[GGA-PBEsol] wurtzite BP [P63mc], +0.8% biaxial strain in the (11-20) plane: polycrystalline Poisson's ratio ν (Hill average) = 0.125, isotropic aggregate VP = 11.25 km s⁻¹, isotropic aggregate VS = 7.365 km s⁻¹, θD from elastic constants = 1058 K [experiment: unstrained BP (F-43m): Poisson's ratio 0.19, Debye temperature 985 K]
[GGA-PBEsol] Th-Al compound Th2Al, (101)-cut slab, approx. thickness 11 Å, Sc instead of the outermost Th: DOS within ~0.2 eV of EF = 1.217 states/eV per atom
[r²SCAN] barium nickel germanide BaNi2Ge [R-3m]: crystal density = 6.64 g/cm3, E_compound − E_competing phases = 36 meV/atom, atomization energy per atom = 4.18 eV per atom, Fermi-level density of states = 0.71 per eV per atom
[GGA-PBEsol] Si5C3 [P-43m], neutral Si vacancy (VSi) (next to 4 Si), 32-site supercell: computed highest occupied to lowest unoccupied eigenvalue gap = 0.000 eV
[r²SCAN+U+rVV10 fit to orders, Monte Carlo] iron tungsten chloride FeWCl6 [Cc], transition: Curie: TC (energy-mapping method) = 129 K
[r²SCAN+rVV10] copper indium iodide Cu3InI6 [P31m]: crystal density = 5.60 g/cm3, E_compound − E_competing phases = 33 meV/atom, atomization energy per atom = 2.71 eV per atom
[PET-MAD-S 1.6 (machine-learned potential)] cassiterite (SnO2), ε_biax = -1.6% in the (001) plane: mean atomic volume = 12 Å3/atom [experiment: unstrained SnO2 (P42/mnm): volume 11.91 Å³/atom (diffraction)]
[GGA-PBEsol] C14 CaMg2: DOS within ~0.4 eV of EF = 0.680 states/eV per atom
[r²SCAN] SrRh2Bi2 [I4/mmm] (remark: the magnetic order is undecided): maximum atomic magnetic moment μ_max = 0.40 μB, magnetic polarization J = 0.09 T, absolute DOS spin polarization at EF = 4 %, energy change from FM to the most stable non-FM ordering = 0.7 meV per magnetic atom
[r²SCAN] Mg-Cd-Bi compound Mg2CdBi2 [P-3m1]: mean atomic volume = 29 Å3/atom
[GGA-PBEsol] hcp Cd [P63/mmc]: lowest zone-center optical phonon frequency (negative if imaginary) = 36.98 1/cm, e-ph resistivity at room temperature (I ∥ ab) = 8.956 uOhm cm, ρph(300 K) along c = 13.34 uOhm cm, electron-phonon coupling constant λ = 0.605, electron MFP at room temperature = 12.50 nm [experiment: resistivity 6.8 μΩ cm (hexagonal, single crystal, in the basal plane, 293 K), resistivity 7.79 μΩ cm (single crystal, along c, at normal temperature), electron–phonon coupling constant 0.4]
[GGA-PBEsol] cadmium zinc sulfide CdZnS2 [P-4m2]: elastic stiffness coefficient c13 = 60.99 GPa, elastic stiffness coefficient c33 = 92.48 GPa, elastic stiffness coefficient c44 = 33.79 GPa, polycrystalline Poisson's ratio ν (Hill average) = 0.346, isotropic aggregate VP = 4.709 km s⁻¹, isotropic aggregate VS = 2.287 km s⁻¹
[GGA-PBE] Zr2B2C [R-3m]: crystal density = 6.29 g/cm3, E_compound − E_competing phases = 29 meV/atom, atomization energy per atom = 7.48 eV per atom, Fermi-level density of states = 0.10 per eV per atom
[PBEsol, for the best-conducting or the mean polarisation] Nb-Mo-Al compound NbMo2Al [P4_2/mmc], wavelength: 633, thickness: 10: first plasmon energy Ep (best-conducting or mean polarisation) = 20.47 eV
[HSE] SiP [R-3m]: computed smallest direct band-gap energy Eg,dir = 2.72 eV [experiment: SiP (Cmc21): band gap 1.71 eV]
[r²SCAN] Li3Ce3BeB2 [P-62m]: mean atomic volume = 17 Å3/atom
[r²SCAN+rVV10] BaCdTe2 [P21/c]: crystal density = 5.54 g/cm3, atomization energy per atom = 3.39 eV per atom
[r²SCAN] hafnium titanium oxide HfTi2O2 [Cmmm]: crystal density = 8.43 g/cm3, E_compound − E_competing phases = 82 meV/atom, atomization energy per atom = 6.56 eV per atom, Fermi-level density of states = 0.31 per eV per atom
[LDA] rock-salt KCl [Fm-3m], at p = 8 GPa: mean atomic volume = 23 Å3/atom [experiment: KCl (Fm-3m) at ambient pressure: volume 31.08 Å³/atom (298 K, diffraction)]
[GGA-PBEsol] ScTiN2 [I41/amd], wavelength: 555, thickness: 200: minimum plasma energy over polarizations = 4.77 eV, median-to-maximum ratio of the plasma frequencies along the three principal axes = 1, reflectance R at λ = 555 nm = 16 %, Q_LSP (−ε′/ε″) at 555 nm = 0.00, CIELAB lightness = 49, colour coordinate a* = 13
[LDA+U] titanium vanadium oxide TiVO4 [I-4m2]: DOS within ~0.2 eV of EF = 0.537 states/eV per atom, spin polarization around the Fermi energy = 100 %, highest spin moment of any atom = 1.086 μB
[r²SCAN] Ni2Po2Br [R-3m]: r2SCAN resistivity of a square wire of width 8 nm at room temperature = 31.5 uOhm cm
[r²SCAN] LiMg2 [P63/mmc], -2% uniaxial strain along [0001]: computed band gap Eg = 0.0 eV
[LDA] Bi2Te3, sheet, two layers, turned 180°, Te over Te: interlayer binding energy Eb of the two sheets = 0.104 J/m^2
[LDA] MoOS [P4/nmm], two-dimensional structure, number of layers: 2: energy of cleavage = 0.3 J/m^2
[r²SCAN] potassium tin fluoride KSnF5 [P4/mmm]: E_f = -2.9 eV per atom
[r²SCAN] zinc-doped InAs with a dopant concentration of 10^19.38 cm⁻³, annealed at 450 °C after growth at 900 °C, an anion share of 0.66 and a hydrogen partial pressure of 10^−1 bar: log10 of the hole concentration in cm⁻³ = 19.38, log10 of the compensating charge density in cm⁻³ = 15.23, log10 of the solid solubility limit in atoms/cm³ = 20.70, supersaturation Δμ = -0.576 eV
[r²SCAN] rock-salt LaP [Fm-3m], +1.5% uniaxial strain along [001]: mean atomic volume = 28 Å3/atom [experiment: unstrained LaP (Fm-3m): volume 27.34 Å³/atom (diffraction)]
[GGA-PBE] ZnH2O2 [P-3m1] (remark: doubtful): harmonic mean of the directional hole effective masses = 1.245 m_0
[SevenNet-0 (machine-learned potential)] fluorite-type PtGa2 [Fm-3m]: mean atomic volume = 18 Å3/atom [experiment: volume 17.21 Å³/atom (diffraction)]
[PBEsol+DMFT at 600 K with a fixed double counting, paramagnetic] manganese cobalt arsenide MnCo2As [Fm-3m], double counting: fixed, kelvin: 600: DMFT bandgap Eg in the PM phase = 0.0 eV, maximum persistent local magnetic moment along one axis in the paramagnetic state (DMFT) = 3.5 μB, max. local √⟨m_z²⟩ (DMFT) = 3.65 μB
[GGA-PBEsol] Ca-Mg-Pt compound CaMg2Pt [Pnma]: mean atomic volume = 22 Å3/atom